DFT-HSE06 gives PbMgBr4 (P2/c) a calculated energy band gap of 3.9 eV.

HSE06@PBE predicts that a two-dimensional crystal of Bi2Te2S has a calculated energy band gap of 1.4 eV.

GW (G₀W₀@PBE) gives half-Heusler YNiSb a calculated energy band gap of 0.9 eV.

DFT-PBE predicts that hexagonal AuIn2Sn (#187) has a calculated energy band gap of 0.0 eV.

r2SCAN+D4 gives tetragonal YBi2O4Cl (#123) a calculated energy band gap of 1.9 eV. As measured, YBi2O4Cl (P4/mmm) has a band gap of 2.5 eV (powder, diffuse reflectance).

DFT-r2SCAN predicts that orthorhombic RbCu5S3 (#51) has a calculated energy band gap of 0.5 eV.

DFT-HSE06 predicts that tetragonal KH2I2 (#115) has a calculated energy band gap of 2.1 eV.

r2SCAN+rVV10 gives K2GeSe3 (P-1) a calculated energy band gap of 2.0 eV.

PBE0 gives altaite (lead telluride) a calculated energy band gap of 1.6 eV. In the lab, it shows a band gap of 0.32 eV (rock salt, 300 K, earlier experiment).

HSEsol predicts that MgO (Fm-3m) (at 12 GPa) has a calculated energy band gap of 7.1 eV. Experimentally, MgO (magnesia, Fm-3m) at ambient pressure has a band gap of 7.8 eV.

WC gives half-Heusler ZrCoSb (#216) a calculated energy band gap of 1.1 eV.

DFT-r2SCAN gives IrBe2 (I4/mmm) a calculated energy band gap of 0.0 eV.

GW (G₀W₀@r2SCAN) gives cubic PtSiS (#198) a calculated energy band gap of 2.0 eV.

DFT-HSE06 gives Th(CN2)2 (P4/mcc) a calculated energy band gap of 1.9 eV.

DD-r2SCANH with spin-orbit coupling predicts that monoclinic AgBiO2 (#11) has a calculated energy band gap of 2.6 eV.

DFT-PBE predicts that tetragonal Li2(BF4)F (#111) has a calculated energy band gap of 7.1 eV.

DFT-HSE06 predicts that orthorhombic ZrNiAs (#62) has a calculated energy band gap of 0.0 eV.

DFT-PBEsol gives rhombohedral NaNS3 (#167) a calculated energy band gap of 0.0 eV.

DFT (LDA) predicts that ScB2C2 (P4/mbm) (on the lattice of YB2C2) has a calculated energy band gap of 0.0 eV.

DFT-r2SCAN gives orthorhombic LuW5B4 (#59) (no spin) a calculated energy band gap of 0.0 eV.

r2SCAN+U predicts that alpha-MnMoO4 (C2/m) has a calculated energy band gap of 2.7 eV.

PBE0@PBE predicts that cubic barium fluoride (#225) has a calculated energy band gap of 9.7 eV. Experiment gives BaF2 (Fm-3m) a band gap of 10.59 eV (fluorite, low temperature).

G0W0 with spin-orbit coupling gives monoclinic Na2ZnGeO4 (#7) a calculated energy band gap of 5.7 eV.

HSE06@PBE predicts that the rhombohedral CaMgS2 (11-20) surface (#166) (5.7 Å film) has a calculated energy band gap of 2.5 eV.

r2SCAN+D4 gives orthorhombic (AsBr2Cl2)(BrCl2) (#35) a calculated energy band gap of 1.3 eV.

DFT (LDA) predicts that orthorhombic titanium (#63) has a calculated energy band gap of 0.0 eV. When Ti (P63/mmc) is measured, the band gap is 0 eV (a metal, no gap).

DFT-HSE06 predicts that Hg3SnF6 (P-1) has a calculated energy band gap of 2.4 eV.

G0W0 with spin-orbit coupling predicts that orthorhombic indium monosulfide (#58) has a calculated energy band gap of 2.4 eV. In the lab, InS (Pnnm) shows a band gap of 2.11 eV (orthorhombic, single crystal, 10 K, optical absorption).

HSE06@PBE predicts that LuBSe3 (R-3c) has a calculated energy band gap of 2.6 eV.

revPBE predicts that rutile-type silica has a calculated energy band gap of 5.3 eV. Experimentally, it has an optical gap of 8.75 eV (single crystal, 290 K, optical absorption threshold).

DFT-PBEsol predicts that orthorhombic IrCo2NiAl4 (#47) (-2.25% biaxial strain in the (001) plane) has a calculated energy band gap of 0.0 eV.

DFT-HSE06 predicts that AuSbTe (C2/c) has a calculated energy band gap of 0.7 eV.